Measured properties

- USi3 (cubic, Pm-3m, Z = 1, X-ray diffraction): cell volume (lab-measured) 65 Å³
- Y7C2I12N (P-1, 44 atoms per cell, diffraction): cell volume (lab-measured) 1500 Å³
- Lu (hcp, P63/mmc, 2 atoms per cell): cell volume (lab-measured) 59 Å³
- H5C2N2O (P212121, 80 atoms per cell, 150 K, diffraction): cell volume (lab-measured) 712 Å³
- TiO (Fm-3m, Z = 4, diffraction): cell volume (lab-measured) 73 Å³
- Nd3Sb4Pt7 (C2/m, 28 atoms per cell, diffraction): cell volume (lab-measured) 569 Å³
- Sr2TiO4 (K2NiF4 type, I4/mmm, 14 atoms per cell): cell volume (lab-measured) 190 Å³
- YBa2Cu3O6 (tetragonal, P4/mmm, Z = 1): cell volume (lab-measured) 176 Å³
- Ba3(CrO4)2 (R-3m, hexagonal axes, 39 atoms per cell, 298 K, powder X-ray diffraction): cell volume (lab-measured) 610 Å³
- Mg2TiO4 (spinel, Fd-3m, Z = 8, ambient conditions): cell volume (lab-measured) 601 Å³
- CaAl2Si2O8 (P-1, Z = 4, diffraction): cell volume (lab-measured) 669 Å³
- CeB4 (D1_e (ThB4 type), P4/mbm, Z = 4): cell volume (lab-measured) 212 Å³
- Ba2LaNbO6 (C2/m, 20 atoms per cell, 300 K, diffraction): cell volume (lab-measured) 312 Å³
- NH6SiC3OF5 (Pnma, Z = 4, 150 K, diffraction): cell volume (lab-measured) 795 Å³
- Cs3BP2 (C2/c, Z = 4, diffraction): cell volume (lab-measured) 883 Å³
- ZnC6N10H4S2 (C2/c, Z = 4, 173 K, diffraction): cell volume (lab-measured) 1200 Å³
- Cr2Zr (MgZn2 type (C14), P63/mmc, 12 atoms per cell, listed as low-temperature form): cell volume (lab-measured) 186 Å³
- Cs2GeCl6 (I1_1, Fm-3m, 36 atoms per cell): cell volume (lab-measured) 1060 Å³
- MgZn2 (hexagonal, P63/mmc, Z = 4, disc precipitate in Mg alloy): cell volume (lab-measured) 199 Å³
- GdH9C5N2O8 (C2221, Z = 4, 296 K, diffraction): cell volume (lab-measured) 1060 Å³
- Cd3H14S3N2O16 (Cmc21, Z = 4, 296 K, diffraction): cell volume (lab-measured) 1500 Å³
- CoO(OH) (heterogenite, P63/mmc, Z = 2): cell volume (lab-measured) 62 Å³
- SmCrO3 (Pnma, 20 atoms per cell, polycrystal, 295 K, powder X-ray diffraction): cell volume (lab-measured) 226 Å³
- SnPH5NO4F (Pnma, 52 atoms per cell, diffraction): cell volume (lab-measured) 544 Å³